DFT results

r²SCAN run on BaSr2Ga2Sn2 in Immm finished: calculated VBM–CBM gap = 0.0 eV
RS-DDH run on C13H10N4Te5 in C2, -1.5% biaxial strain in the (010) plane finished: calculated VBM–CBM gap = 2.4 eV
HSE06 run on KTlSiSeS2 in C2/m finished: calculated VBM–CBM gap = 2.7 eV
HSE06 run on RhIrV₂ in Cmmm, orthorhombic, superlattice period 1 + 1 finished: calculated VBM–CBM gap = 0.0 eV
HSE06+D3 run on C₈H₆Br₄ in P1̄, triclinic, 6 GPa finished: calculated VBM–CBM gap = 3.7 eV
HSE06 run on Fe₃Sb₄O₆F₆ in R3m, rhombohedral finished: calculated VBM–CBM gap = 1.8 eV
r2SCAN+U run on InNiNa₂F₇ in Pnma, orthorhombic finished: calculated VBM–CBM gap = 4.4 eV
r2SCAN+rVV10 run on Bi₅Ga₃ in Pmna, orthorhombic finished: calculated VBM–CBM gap = 0.0 eV
r²SCAN run on In₂BrI, 2D sheet finished: calculated VBM–CBM gap = 1.0 eV
r2SCAN+rVV10 run on BaCd2AuZn in I4mm, on the lattice of BaMg2AuZn finished: calculated VBM–CBM gap = 0.0 eV
CAM-B3LYP run on rock salt strontium sulphide in Fm3̄m, cubic, geometry optimized at the r²SCAN+rVV10 level finished: calculated VBM–CBM gap = 6.3 eV [experiment: band gap 4.32 eV (an indirect gap, at an unstated temperature)]
revM11 run on MgSrSi in Pnma, orthorhombic, +2% axial strain in the [100] direction finished: calculated VBM–CBM gap = 4.4 eV
r2SCAN+rVV10 run on CaSr₂BaSe₄ in P2/m, monoclinic finished: calculated VBM–CBM gap = 2.4 eV
HSE06 run on OsBiCaO₆ in P3̄1c, trigonal finished: calculated VBM–CBM gap = 0.0 eV
GGA-PBEsol run on ZnCdMgS₃ in R3m, rhombohedral finished: calculated VBM–CBM gap = 1.7 eV
r2SCAN+U run on V₂Ca₃Si₃O₁₂ in P1̄, triclinic finished: calculated VBM–CBM gap = 1.4 eV
DD-r2SCANH with spin-orbit coupling run on Zn(OH)₂·H₂O in P31c, trigonal finished: calculated VBM–CBM gap = 8.1 eV
HISS+SOC run on ZrHf₂Te₃H₆ in Cm, monoclinic finished: calculated VBM–CBM gap = 0.9 eV
GGA-PBEsol run on Zn₅Ag₄Hf in P4/mmm, tetragonal, (110) surface plane, d_slab = 6.5 Å finished: calculated VBM–CBM gap = 0.0 eV
HSE06 run on AlInBeSe₄ in I4̄, tetragonal finished: calculated VBM–CBM gap = 2.6 eV
r²SCAN run on TaHfBa₂O₆ in Fm3̄m, cubic finished: calculated VBM–CBM gap = 0.0 eV
WC run on Ca3N2 in P-3m1, (10-11) surface, 8.9 Å film finished: calculated VBM–CBM gap = 0.9 eV [experiment: bulk Ca3N2 (α, anti-bixbyite, Ia-3): band gap 1.55 eV]
MGGAC run on ScTaO₄ (scandium tantalate) in P2₁/c, monoclinic finished: calculated VBM–CBM gap = 3.3 eV
HSE06 run on Ge₂SiAs₃ in C2/m, monoclinic finished: calculated VBM–CBM gap = 1.0 eV